Calculated properties

With PET-OMat-S (machine-learned potential), we obtain for Cd6S3Se2Te in P-4m2, tetragonal (remark: without LO-TO splitting) a top optical phonon of 256 cm⁻¹.

With HSE06, we obtain for Heusler AlCo2Nb (+1.6% biaxial strain in the (001) plane) (remark: without LO-TO splitting) a top optical phonon of 316 cm⁻¹.

Calculations on InPbTe2 in P4/mmm with SevenNet-0 (machine-learned potential) (remark: without LO-TO splitting) yield a top optical phonon of 75 cm⁻¹.

Calculations on B3ReU in P63/mmc, hexagonal (+2.4% biaxial strain in the (0001) plane) with SevenNet-l3i5 (machine-learned potential) (remark: without LO-TO splitting) yield a top optical phonon of 809 cm⁻¹.

With PBEsol, we obtain for GeMg2PtSr in I4mm, tetragonal (remark: without LO-TO splitting) a top optical phonon of 280 cm⁻¹.

With r2SCAN, we obtain for Ba3GaN3 in P63/m, hexagonal (remark: without LO-TO splitting) a top optical phonon of 575 cm⁻¹.

Calculations on CuGaSSe in Cc, monoclinic with r2SCAN (remark: without LO-TO splitting) yield a top optical phonon of 340 cm⁻¹.

Calculations on W2GeSi3 in P21/m with PBEsol (remark: without LO-TO splitting) yield a top optical phonon of 419 cm⁻¹.

With r2SCAN, we obtain for Ca2CdNSb in P4/mmm (remark: without LO-TO splitting) a top optical phonon of 467 cm⁻¹.

With SevenNet-0 (machine-learned potential), we obtain for C5HfNb2Si2 in P3m1, trigonal (remark: without LO-TO splitting) a top optical phonon of 794 cm⁻¹.

Calculations on AuPSr in P63/mmc, hexagonal (on the lattice of SrAuAs) with r2SCAN (remark: without LO-TO splitting) yield a top optical phonon of 168 cm⁻¹.

Calculations on GeMgO3 ilmenite (-2% uniaxial strain along [0001]) with r2SCAN (remark: without LO-TO splitting) yield a top optical phonon of 725 cm⁻¹. Experimentally, unstrained GeMgO3 (R-3) has a highest zone-centre phonon of 722 cm⁻¹ (powder, Raman and infrared spectroscopy).

With r2SCANh, we obtain for In2O7Po2 in Fd-3m, cubic (remark: without LO-TO splitting) a top optical phonon of 622 cm⁻¹.

Calculations on MgZn3Se3Te in R3m with r2SCAN (remark: without LO-TO splitting) yield a top optical phonon of 291 cm⁻¹.

With r2SCAN, we obtain for SrScO(BO3) in Pnma (remark: without LO-TO splitting) a top optical phonon of 1376 cm⁻¹.

With MACE-MPA-0 (machine-learned potential), we obtain for NbAu2Zn3 in P4/mmm (remark: without LO-TO splitting) a top optical phonon of 202 cm⁻¹.